Computed values

HSE06 + SOC predicts that electrons in PbS3 [P21/m] has a Seebeck coefficient α for a doping density of 1e+18/cm³ at 600 K of -494 μV K⁻¹, a Seebeck coefficient α for a doping density of 1e+19/cm³ at 600 K of -308 μV K⁻¹, a Seebeck coefficient α for a doping density of 1e+20/cm³ at 600 K of -140 μV K⁻¹ and a Seebeck coefficient α for a doping density of 1e+21/cm³ at 600 K of -42 μV K⁻¹. r²SCAN gives monoclinic ScIrO4 [P21/c] a C44 of 71.3 GPa, a C55 of 55.7 GPa, a C66 of 63.3 GPa, a C15 of 10.2 GPa, a C25 of 33.0 GPa and a C35 of -12.2 GPa. r2SCAN+rVV10 gives triclinic C12H13N3O4S [P-1] a formation enthalpy of -0.2 eV per atom. GGA-PBEsol gives cubic Cu3SbS4 [P-43m] (remark: without LO-TO splitting) a highest-frequency Γ mode without LO–TO splitting of 312 cm-1. Experiment gives Cu3SbS4 (I-42m) a highest zone-centre phonon of 340 cm⁻¹ (nanostructure, micro-Raman). r2SCAN+rVV10 predicts that B2 TiTc(100) grown on cubic RuGe(100) has a shortest nearest-neighbour distance across the interface of 2.34 Å and an interface dipole Δ of -0.33 eV. HSE06 + SOC gives tetragonal Ag2ZnSnTe4 [I-4] an intrinsic conductivity normalised by the relaxation time τ at 600 K of 0.0030 ×10¹⁸ per Ω m s and an intrinsic conductivity normalised by the relaxation time τ at 900 K of 0.056 ×10¹⁸ per Ω m s. r²SCAN gives Sn6Si3C [R3m] a volume of 26 Å³ per atom. r²SCAN gives dilute-limit Sn incorporation in tetragonal La9Ru4In5 [I4/mmm] (remark: it replaces In) an enthalpy of dissolution per solute atom at saturation of 0.09 eV and a ΔV of -1.2 Å³ per solute atom. r2SCAN+rVV10 and r2SCAN gives tetragonal AgAlSiSe4 [I-4] a C11 of 60.3 GPa, a C12 of 24.9 GPa, a C13 of 36.8 GPa, a C33 of 57.3 GPa, a C44 of 29.6 GPa and a C66 of 26.4 GPa. r²SCAN gives tetragonal Fe2Co3Pt [P4mm] (remark: without LO-TO splitting) a highest-frequency Γ mode without LO–TO splitting of 279 cm-1. r²SCAN gives tetragonal NiPt3Cu12 [P4/mmm] an ε″ (interband, 0.5 eV) of 19, an ε″ (interband, 0.75 eV) of 27, an ε″ (interband, 1 eV) of 38, an ε″ (interband, 1.25 eV) of 30, an ε″ (interband, 1.5 eV) of 25 and an ε″ (interband, 2 eV) of 17. r²SCAN gives trigonal Ba3SnTa2O9 [P-3m1] an E_above_hull of 119 meV atom⁻¹, a cohesive energy Ec of 6.33 eV per atom, a mass density of 7.43 g cm⁻³ and an E_form (SOC) of -2.940 eV per atom.